Simulation summary

Task: estimate the HSEsol result for Li5GaSe4 (space group P-42m).
Answer: atomic volume 20 A^3/atom

Q: What does PBEsol+DMFT at 600 K, paramagnetic give for LaPdO3 (space group R-3) (double counting: following, kelvin: 600)?
A: The band gap of the paramagnetic state from DMFT is 0.0 eV, the effective mass enhancement from dynamical mean-field theory is 2.0, the DMFT electronic specific heat coefficient per formula unit is 23.4 mJ/(mol K²), the largest screened local moment along one axis from paramagnetic DMFT is 0.6 Bohr magnetons and the largest single-axis instantaneous local moment from dynamical mean-field theory is 1.27 Bohr magnetons.

Task: estimate the r²SCAN result for MgAu2 (space group I4/mmm).
Answer: density ρ 13.17 g/cm^3, ΔE vs. competing phases 8 meV atom⁻¹, E_coh per atom 3.32 eV/atom and density of states at the Fermi level 0.29 per eV per atom

Task: estimate the r2SCAN+U result for Cs2NiO3 (space group P-1).
Answer: density ρ 4.71 g/cm^3

Task: estimate the GGA-PBEsol result for rock-salt LaSe (+1% biaxial strain parallel to (001)).
Answer: computed band gap 0.0 eV
Experiment gives unstrained LaSe (NaCl type, Fm-3m) a band gap of 0 eV (a metal, no gap).

Task: estimate the GGA-PBEsol result for tetragonal Pt2Si (+3% biaxial strain parallel to (001)).
Answer: basal-plane resistivity scaling figure of merit (ρ0λ) 8.117 10⁻¹⁶ Ω m², ρλ along the c-axis 16.16 10⁻¹⁶ Ω m², strain energy 12.22 meV atom⁻¹ and mean in-plane normal stress in the tension-positive convention -0.359 GPa

Q: What does GGA-PBEsol give for SrS (space group Fm-3m) (on the lattice of BaS)?
A: The conduction-band effective mass is 0.46 m_e.

Q: What does MACE-MPA-0 (machine-learned potential) give for nitratine (NaNO3) (space group R-3c)?
A: The atomic volume is 13 A^3/atom.
In experiments on NaNO3 (R-3c), the volume is 12.48 Å³/atom (293 K, diffraction).

Q: What does GGA-PBE give for marcasite FeS2?
A: The computed band gap is 0.9 eV.

Q: What does DFT-LDA give for CLYC (Cs2LiYCl6) (under an applied pressure of 6 GPa)?
A: The computed band gap is 4.5 eV.
Experiment gives Cs2LiYCl6 (Fm-3m) at ambient pressure a band gap of 7.5 eV (estimate from optical spectroscopy).

Task: estimate the GGA-PBEsol result for antiperovskite Ca3PbO (space group Pm-3m) (remark: without LO-TO splitting).
Answer: top zone-centre optical mode 287 cm⁻¹

Task: estimate the GGA-PBE result for B2 CsCl.
Answer: ν (Hill average) 0.280, longitudinal wave velocity of the polycrystalline aggregate 2.546 km/s, speed of sound (shear waves, polycrystal) 1.408 km/s and θD from elastic constants 140.1 K
As measured, it has a Poisson's ratio of 0.265 (CsCl type, 286 K, Hill average from single-crystal constants, ultrasonic pulse), a longitudinal speed of sound of 2.82 km/s (CsCl type, 286 K, Hill average from single-crystal constants, ultrasonic pulse), a transverse speed of sound of 1.585 km/s (CsCl structure, polycrystal, derived from elastic constants and density, VRH average) and a Debye temperature of 175 K.

Task: estimate the r2SCAN+rVV10 result for Li2BaMg2Ge2 (space group R-3m).
Answer: atomic volume 23 A^3/atom
In experiments on it, the volume is 22.88 Å³/atom (298 K, diffraction).

Task: estimate the r²SCAN result for Mg3InSb3 (space group C2221).
Answer: high-frequency dielectric constant ε∞ (r2SCAN) 11.33

Task: estimate the r2SCAN+rVV10 result for BaRu2O6 (space group P-31m).
Answer: density ρ 5.45 g/cm^3, ΔE vs. competing phases -12 meV atom⁻¹ and E_coh per atom 5.33 eV/atom

Q: What does r²SCAN give for TiRhAs (space group Pnma)?
A: The bandwidth of hyperbolic dispersion is 0.00 eV, the CIE 1976 a,b chroma is 1, the color coordinate L* is 78, the a* value is 1, the color coordinate b* is 1 and the solar absorptance αs (flat surface) is 44 %.